First-principles data

Sr2BeN2 in I4/mmm by r2SCAN -> static relative permittivity 16
BaSO4 in Pnma by r²SCAN0 -> static relative permittivity 10 [experiment: static permittivity = 7.3 (barite, powder, commercial mineral filler)]
Al2Se6Zn3 in R3 by PBEsol -> static relative permittivity 10
Fe4La3O12Y in Pm by r²SCAN+U and HSE06 -> static relative permittivity 30
F5FeRb2 in Pnma by r²SCAN+U and HSE06 -> static relative permittivity 7
Ca2O6SbSc in C2/m by r2SCAN -> static relative permittivity 23
BaSrTe2 in R-3m by r²SCAN and r²SCAN+rVV10 -> static relative permittivity 11
BiIrO8Y2 in Cmmm by r²SCAN and HSE06 -> static relative permittivity 18
tetragonal Ru2Si3 in P-4c2 by r2SCAN -> static relative permittivity 102
Ca6S2Se3Te in C2/m by PBEsol -> static relative permittivity 13
Ca3Sb2Te2S4 in R-3m by r²SCAN and r²SCAN+rVV10 -> static relative permittivity 37
Fe4NiO8Zn in R3m by r²SCAN+U and HSE06 -> static relative permittivity 14 [experiment: Ni0.5Zn0.5Fe2O4 (alloy, Fd-3m): static permittivity = 10.6 (ceramic, microwave frequency)]
AgBi5S8 in F-43m by r²SCAN and r²SCAN+rVV10 -> static relative permittivity 25
CaCdO7V2 in C2 by r²SCAN+D3(BJ) -> static relative permittivity 10
O6PdSrTe in P312 by r2SCAN -> static relative permittivity 10
S3Sc2 in Fddd by r2SCAN -> static relative permittivity 20
SrCa3O4 in Pm-3m, +3% biaxial strain in the (001) plane by PBEsol -> static relative permittivity 37
GeLi2O3 in Cmc21 by PBE+D3 -> static relative permittivity 7 [experiment: static permittivity = 9.5]
Ba2CoCu2O2S2 in I4/mmm by r²SCAN and PBEsol+U -> static relative permittivity 18
Bi2CuAgO4 in P-6m2 by PBEsol (remark: doubtful) -> static relative permittivity 52
CsK2I3 in P-3m1 by PBEsol -> static relative permittivity 6
GeMgS4Zn in I-4 by r2SCAN -> static relative permittivity 8
BrKO3 in P21/m by PBEsol -> static relative permittivity 6 [experiment: BrKO3 (R3m): static permittivity = 7.3 (295 K, dielectric measurement at 2 MHz)]
Br2ClInSr in P21/m, biaxially strained by +2.4% in the (001) plane by PBEsol -> static relative permittivity 13